Simulation summary

Crystal; Space group; System; observed; Functional; Remark; Result
chromium molybdenum boride CrMoB3; C2/m; superlattice period 2 + 2; -; r2SCAN meta-GGA; -; "density of states within about 0.4 eV of the Fermi level 0.436 states/eV per atom; spin polarisation near the Fermi level 23.53 %; largest spin moment on one atom 1.843 μB"
rubidium strontium calcium phosphide Rb2SrCaP2; P-4m2; -; -; DFT (PBEsol); -; "hole mass (harmonic mean over directions) 0.969 m_e; shear modulus (Hill average) 9.89 GPa; Young's modulus (Hill average) 25.91 GPa; elastic constant C11 44.43 GPa; elastic constant C12 5.67 GPa; elastic constant C13 16.58 GPa"
mercury bismuth antimonide Hg3Bi4Sb2; P-1; -; -; r²SCAN+rVV10; -; "shear modulus 10 GPa; Young's modulus 27 GPa"
LiC2O2; C2/m; -; -; r2SCAN meta-GGA; -; "gap slope with pressure -25.9 meV/GPa; calculated gap slope with log volume 0.91 eV; calculated least direct gap slope with log volume 0.35 eV; hydrostatic bulk modulus 35.2 GPa"
Ca3TlN; Pm-3m; (110) surface; -; r²SCAN+rVV10; -; surface energy 1.0 J/m²
In5PN2Sb2; C2/m; -; -; PET-OMat-S (machine-learned potential); -; lowest optical phonon at the zone centre (negative if imaginary) -58.07 cm⁻¹
SnGeO4; Cmmm; (100) plane strained biaxially by +1.2%; -; HSE06 hybrid DFT; -; calculated smallest direct gap 2.710 eV
Tl3Sc3ZrTe8; R-3m; -; -; r²SCAN+rVV10; -; "energy above hull 12 meV/atom; cohesive energy 4.11 eV/atom; density 6.34 g/cm³; formation energy with spin-orbit coupling -1.030 eV/atom"
nickel germanide NiGe; P6/mmm; -; -; r2SCAN meta-GGA; metallic, and in good metals electrons carry most of the heat; "bulk over shear modulus 2.36; longitudinal sound speed 5.50 km/s; transverse sound speed 2.87 km/s; mean sound speed 3.21 km/s; Debye temperature 397 K; minimum lattice thermal conductivity 1.1 W/(m K)"
silver copper aluminum sulfide AgCuAl2S4; I-42m; -; -; r2SCAN meta-GGA; -; "rms displacement along one axis at 298 K (Ag) 0.147 Å; rms displacement along one axis at 298 K (Cu) 0.132 Å; rms displacement along one axis at 298 K (Al) 0.094 Å; rms displacement along one axis at 298 K (S) 0.098 Å"
low cristobalite (SiO2); -; -; volume 14.27 Å³/atom (296 K, diffraction); PET-OMat-S+D3(BJ) (machine-learned potential); -; volume 14 Å³ per atom
Ba-Sr-Ca compound BaSr3Ca4; Pmn2_1; -; -; r2SCAN meta-GGA; -; "shear modulus 5.9 GPa; Young's modulus 15.4 GPa; Poisson ratio 0.31; density 2.29 g/cm³; hydrostatic bulk modulus 13.4 GPa; universal anisotropy index 1.0"
ilmenite-type TiZnO3; R-3; Cl_O, at the allowed chemical potentials that minimize its formation energy; -; r²SCAN with HSE06 band edges; further charges may be stable; formation energy with Fermi level at valence band top (charge 0) 2.66 eV
iron chromium selenide Fe2CrSe4; P-1; -; -; r2SCAN meta-GGA; -; "mean spins with what they induce (Fe) 3.92 μB; mean spins with what they induce (Cr) 2.97 μB"
rhodium(001)–calcium tungstate (112) interface; -; -; -; r²SCAN+rVV10; this method failed a lab check: a work of adhesion's change between two substrates; "work of separation 1.01 J/m²; work of adhesion (at most twice the metal's surface energy) 1.01 J/m²; contact angle 132 degrees"
La-Co-Sn compound LaCoSn3; I4mm; -; -; r2SCAN meta-GGA; -; states at the Fermi level 0.40 per eV per atom